{"compound": "orthorhombic Ag₂In₃La₂", "space_group": "Cmcm, #63", "method": "DFT-r2SCAN", "mean Bader charge (La) [e]": 1.44, "mean Bader charge (Ag) [e]": -0.58, "mean Bader charge (In) [e]": -0.58}
{"compound": "FeSi2", "space_group": "P4/mmm", "system": "-1.6% biaxial strain in the (001) plane", "method": "DFT-PBEsol", "lowest optical phonon at the zone centre (negative if imaginary) [cm⁻¹]": 235.7}
{"compound": "Ta6Ni16Ge7", "space_group": "Fm-3m", "method": "DFT-r2SCAN", "elastic constant (C11) [GPa]": 363, "elastic constant (C12) [GPa]": 160, "elastic constant (C44) [GPa]": 105}
{"compound": "YMg2Rh", "space_group": "Cmcm", "method": "DFT-r2SCAN", "interband ε2 (0.5 eV)": 73, "interband ε2 (0.75 eV)": 49, "interband ε2 (1 eV)": 29, "interband ε2 (1.25 eV)": 23, "interband ε2 (1.5 eV)": 20, "interband ε2 (2 eV)": 15}
{"compound": "monoclinic GeInLaS₄", "space_group": "P2₁, #4", "system": "La antisite on the In site, growth conditions most conducive to defect formation", "method": "r²SCAN+rVV10 with HSE06 band edges", "remark": "further charges may be stable", "formation energy with Fermi level at valence band top (charge +2) [eV]": -1.01, "formation energy with Fermi level at valence band top (charge 0) [eV]": 1.26}
{"compound": "ZrNbGe", "space_group": "I4/mmm", "method": "DFT-r2SCAN", "permittivity at 633 nm (ε1)": 2.4, "permittivity at 633 nm (ε2)": 26}
{"compound": "triclinic Br₁₄Co₃Cs₆", "space_group": "P1, #1", "method": "r²SCAN+U+rVV10", "nearest neighbours (Co–Br) [Å]": 2.38, "nearest neighbours (Cs–Br) [Å]": 3.51}
{"compound": "tetragonal La₂Se₄Sr", "space_group": "I4̄2d, #122", "method": "r²SCAN+rVV10 and r²SCAN", "elastic constant (C11) [GPa]": 121, "elastic constant (C12) [GPa]": 30.8, "elastic constant (C13) [GPa]": 33.0, "elastic constant (C33) [GPa]": 120, "elastic constant (C44) [GPa]": 30.2, "elastic constant (C66) [GPa]": 26.5}
{"compound": "tetragonal CoMg₂Ni₂Zn₅", "space_group": "P4/mbm, #127", "method": "DFT-r2SCAN", "net magnetic moment [μB/atom]": 0.00}
{"compound": "trigonal BiO₈SiSrV", "space_group": "P3, #143", "method": "G0W0+BSE", "binding energy of the lowest direct exciton [eV]": 1.099, "energy of the lowest bright exciton [eV]": 2.658, "refractive index at 589 nm with excitons": 2.151}
{"compound": "tetragonal BaHfN₂", "space_group": "P4/nmm, #129", "method": "DFT-HSE06", "theoretical widest gap near the Fermi level [eV]": 2.340, "theoretical gap between filled and empty levels [eV]": 2.340, "measured": "band gap 2.17 eV (polycrystal, optical absorption edge)"}
{"compound": "tetragonal La₂MnPt₃Si₄(001)", "space_group": "P4̄m2, #115", "system": "La termination above Pt, 2 Si, Pt, La and Si and, on the other side, Si termination above MnPt, Si and La", "method": "DFT-r2SCAN", "mean surface energy [J/m²]": 1.64, "mean tensile surface stress averaged over directions [N/m]": -0.1}
{"compound": "FrSeF6", "space_group": "R-3m", "method": "DFT-r2SCAN", "field gradient Vzz (Fr) [×10²¹ V/m²]": 2.39, "field gradient's asymmetry (Fr)": 0.12, "field gradient Vzz (Se) [×10²¹ V/m²]": -0.23, "field gradient's asymmetry (Se)": 0.00, "field gradient Vzz (F) [×10²¹ V/m²]": 20.5, "field gradient's asymmetry (F)": 0.05}
{"compound": "monoclinic Al₃RhSc₆", "space_group": "P2₁/m, #11", "method": "DFT-r2SCAN", "states at the Fermi level per eV per atom of its element (Sc 3d)": 0.85, "states at the Fermi level per eV per atom of its element (Rh 4d)": 0.32, "states at the Fermi level per eV per atom of its element (Al 3p)": 0.24}
{"compound": "CsCl-type SbSc", "method": "MS-PBEl", "density of states within about 0.2 eV of the Fermi level [states/eV per atom]": 1.187}
{"compound": "MnCrTa2N2", "space_group": "P4mm", "method": "DFT-PBEsol", "formation energy [eV/atom]": -0.84}
{"compound": "monoclinic SSeTl(311̄)", "space_group": "C2, #5", "method": "r²SCAN+rVV10", "remark": "perhaps lowered by a distortion", "surface energy [J/m2]": 0.27}
{"compound": "monoclinic F₆H₂Rh", "space_group": "C2/c, #15", "method": "r²SCAN+rVV10", "effective density of valence states at 300 K [per cm³]": 1.5e+21, "distance to the next valence band of its spin [eV]": 0.00, "distance to the valence top of the other spin [eV]": 0.28}
{"compound": "orthorhombic Mg₂Pd₃Zn₃", "space_group": "Pmmm, #47", "method": "DFT-r2SCAN", "shear modulus [GPa]": 32.8, "Young's modulus [GPa]": 89.6, "Poisson ratio": 0.37, "density [g/cm³]": 7.86, "hydrostatic bulk modulus [GPa]": 111, "universal anisotropy index": 6.4}
{"compound": "hexagonal Mn₁₂P₇Y₂", "space_group": "P6̄, #174", "method": "DFT-r2SCAN", "formation energy [eV/atom]": -0.76}
{"compound": "LaAlO3", "system": "Ag migration by the interstitial mechanism, rhombohedral, charge +1", "method": "RPA+ on HSE06's orbitals", "remark": "this method missed its lab check", "migration barrier (in all three dimensions) [eV]": 1.39}
{"compound": "orthorhombic CaCuF₄", "space_group": "Pnc2, #30", "method": "r²SCAN+U", "net magnetic moment [μB/atom]": 0.17}
{"compound": "monoclinic FeIr₂Pt", "space_group": "P2/m, #10", "method": "r²SCAN + spin-orbit coupling", "magnetic anisotropy constant [MJ/m³]": 1.41, "magnetic anisotropy energy [meV per magnetic atom]": 0.49}
{"compound": "rhombohedral Au₂Mg₂YZn₂", "space_group": "R3̄m, #166", "method": "DFT-r2SCAN", "width of hyperbolic range [eV]": 0.00, "mean interband ε2 from 800 to 2500 nm": 41}